Computed values

compound  space group  case  theory  result  experimental value
NaTl3Te4  I422  -  r2SCAN+rVV10  energy of formation -0.39 eV/atom  -
PbHgO2  R-3m  -  r2SCAN+rVV10  volume 20.2 Å³/atom  -
Cs4PtAu2  I-42d  -  DFT-HSE06  calculated least direct gap 2.10 eV  -
AgScF4  P2_1/c  -  DFT-HSE06  calculated band gap 4.26 eV  -
NbIO6  P312  -  r2SCAN+D4  energy of formation -1.22 eV/atom  -
Cd2SSe  P-4m2  -2.4% biaxial strain in the (001) plane, other dimensions held  MACE-MPA-0 (machine-learned potential)  energy relative to the unstrained cell 9.995 meV/atom; mean in-plane stress, positive in tension -2.490 GPa  -
SbSiTe3  R-3  -  r2SCAN+rVV10  exfoliation energy 16.9 meV/Å²  -
Li4Ba3Ti2N6  P2_1/c  -  r2SCANh  energy of formation -1.05 eV/atom  -
Rh2MoO6  P42/mnm  -  DFT-r2SCAN  volume 10.7 Å³/atom  volume = 10.68 Å³/atom (diffraction)
SiC: 4H-SiC with 2 O and 1 H added, structure 237e40  -  -  Ours   (PBEsol)  energy from the start -3.68 eV  -
Na2RuTaO6  P21/c  -  DFT-HSE06  band gap by HSE06 1.35 eV  -
Hf6Ta7B16  Imm2  -  DFT-r2SCAN  density 12.94 g/cm³; energy above competing phases 9 meV/atom; cohesive energy 7.57 eV/atom; states at Fermi level 0.19 per eV per atom  -